DFT results

When the potassium thallium scandium sulfide KTlSc2S4 [P-6m2, no. 187] is calculated with r2SCAN, the mh (∥ ab) is 2.1 m_e and the m*h,∥c is 0.37 m_e. We ran HSE06 + spin-orbit coupling on In0.375Al0.125Ga0.5As0.8125P0.1875/InP on a (001) InP substrate and found that its conduction band offset ΔEc (positive if lower in In0.375Al0.125Ga0.5As0.8125P0.1875) is 0.017 eV, its valence band offset ΔEv (positive if lower in InP) is 0.397 eV, its calculated energy gap of In0.375Al0.125Ga0.5As0.8125P0.1875 is 0.970 eV and its calculated energy gap of InP is 1.384 eV. When Y6Co2Ir [C2/m] is calculated with r2SCAN, the calculated Eg is 0.00 eV. We ran r²SCAN+rVV10 on the YRh2 (110)/MgS (100) interface, fit 2 and found that its minimum interfacial distance is 2.28 Å and its dipole-induced potential shift at the interface is 0.425 eV. We ran r2SCAN on the 119Sn Mössbauer parameters of Sr-Mg-Pt-Sn compound Sr2MgPt3Sn4 [P-4m2, no. 115] and found that its average isomer shift relative to CaSnO3 or SnO2 is 1.74 mm/s. We ran PBEsol on RbVOBr3Cl [P1, no. 1] and found that its ρ is 3.687 g/cm^3, its average nearest-neighbour interatomic distance is 2.284 Å, its cell parameter a is 4.626 Å, its unit cell dimension b is 6.503 Å, its c-axis lattice parameter is 7.246 Å and its avg. NN distance (Br) is 2.429 Å. When FeBe4Al [F-43m] is calculated with r2SCAN, the ωp is 2.45 eV, the √⟨v_F²⟩ is 2.89 ×10⁵ m/s and the interconnect figure of merit ρλ is 24.9 ×10⁻¹⁶ Ω m². In the lab, Cs2TeCl6 (Fm-3m) shows a volume of 31.69 Å³/atom (diffraction). We ran WC on vacancy-ordered double perovskite Cs2TeCl6 and found that its volume is 31.9 Å³ per atom. We ran r²SCAN+rVV10 on AgAlGeSe4 [I-4, no. 82] (at 300 kelvin) and found that its Λ_median of heat-carrying phonons is 56 nm, its median vg (heat carriers) is 1.7 km s⁻¹ and its κ-weighted median phonon relaxation time is 29 ps. We ran r2SCAN on Mg3CdO4 [Pmmm] (at 300 K) and found that its frequency at which the normalised accumulated lattice thermal conductivity for 100 nm crystallites reaches 50% is 135 cm⁻¹ and its frequency at which the normalised accumulated lattice thermal conductivity for 100 nm crystallites reaches 90% is 377 cm⁻¹. When GeNb2O7 [Cm, no. 8] is calculated with r²SCAN+rVV10, the magnetic moment per atom is 0.00 Bohr magnetons per atom. We ran HSE06 on Mg6ZrS8 [P-3m1] and found that its highest zone-centre vibrational wavenumber from HSE06, excluding the LO shift is 406 cm⁻¹, its IR intensity of the strongest mode (HSE06) is 3169 km/mol per formula unit, its HSE06 total integrated infrared absorption intensity per unit volume is 35.07 km/mol per Å³, its HSE06-calculated ratio of the strongest infrared line's strength to the summed strength of all lines is 32 % and its strongest IR-active phonon frequency from the HSE06 hybrid functional is 266 cm⁻¹. When the Ag vacancy (V_Ag) in Ag2CdSiTe4 [I-42m, no. 121] is calculated with HSE06, the acceptor ionization energy (-1/0) is 0.04 eV and the transition level ε(-1/0) measured down from the CBM is 1.07 eV. When hole carriers in SrBiO2I [Cmcm, no. 63] is calculated with HSE06 + spin-orbit coupling, the thermopower S with 1e+18 carriers/cm³ at 300 K is 672 uV/K, the thermopower S with 1e+19 carriers/cm³ at 300 K is 474 uV/K, the thermopower S with 1e+20 carriers/cm³ at 300 K is 284 uV/K and the thermopower S with 1e+21 carriers/cm³ at 300 K is 128 uV/K. We ran PBE+D3 on orthorhombic SmCrO3 (remark: in its own antiferromagnetic order; 4f moments left out) and found that its magnetic moment per atom is 0.00 Bohr magnetons per atom. We ran r²SCAN+rVV10 on C9H12O3S [P21, no. 4] and found that its elastic stiffness C46 is -2.8 GPa. We ran r²SCAN-L on Al incorporated on the W sublattice (Al_W) in wolframite-type NiWO4 (25% Al-doped) (remark: not the ground state) and found that its net μ_spin per cell is 5 μB and its maximum site-projected spin moment is 1.489 μB. We ran r2SCAN on the Mg-Ag-Zn-Ga compound Mg2AgZnGa [P21/m, no. 11] and found that its worst-axis ρ0λ is 21.1 ×10⁻¹⁶ Ω m². We ran r2SCAN on the strontium platinum germanide Sr2Pt8Ge [Amm2, no. 38] and found that its elastic stiffness C11 is 259 GPa, its elastic stiffness C12 is 117 GPa, its elastic stiffness C13 is 135 GPa, its elastic stiffness C22 is 196 GPa, its elastic stiffness C23 is 115 GPa and its elastic stiffness C33 is 218 GPa. When the cesium thallium scandium bromide Cs2TlScBr6 [R-3, no. 148] is calculated with r²SCAN+rVV10 shifted to the HSE06 gap, the E_onset (direct absorption, α = 1/μm) is 4.02 eV, the calculated offset of the absorption onset above the band gap is 0.02 eV, the E_onset (direct absorption, α = 10/μm) is 4.21 eV, the α_dir(589 nm) is 0.00 per μm and the photovoltaic efficiency limit of a 0.5 μm film from direct optical transitions is 0.0 %. When holes in AgCuIn2Te2Se2 [C2] is calculated with r²SCAN + spin-orbit coupling (remark: The undoped crystal's own electrons and holes change the coefficient by 10 μV/K or more up to 10¹⁸ per cm³ at 300 K, up to 10¹⁹ at 600 K and up to 10²⁰ at 900 K, and the second set's often at heavier doping and lower temperature too. Those values, of which some even have their sign reversed, hang on the gap, and on giving electrons and holes the same relaxation time. r2SCAN usually makes a gap too narrow. HSE06 gives these bands a gap of 0.65 eV), the thermopower S with 1e+18 carriers/cm³ at 600 K is -90 uV/K, the thermopower S with 1e+19 carriers/cm³ at 600 K is 245 uV/K, the thermopower S with 1e+20 carriers/cm³ at 600 K is 207 uV/K and the thermopower S with 1e+21 carriers/cm³ at 600 K is 93 uV/K. We ran r2SCAN on the Ir-Cu-Zn compound IrCu2Zn6 [P-3m1, no. 164] and found that its DOS at the Fermi level is 0.30 per eV per atom. When C7H8Cl3N [P21/c, no. 14] is calculated with r²SCAN+rVV10 shifted to the HSE06 gap, the refractive index in the long-wavelength limit is 1.79, the ion-clamped dielectric constant is 3.19, the refractive index at 589 nm is 1.83, the long-wavelength birefringence is 0.154, the birefringence at 589 nm is 0.173 and the Abbe coefficient is 23. We ran PBEsol on the cobalt iridium hafnium silicide CoIrHf3Si4 [Cm, no. 8] and found that its calculated Eg is 0.00 eV.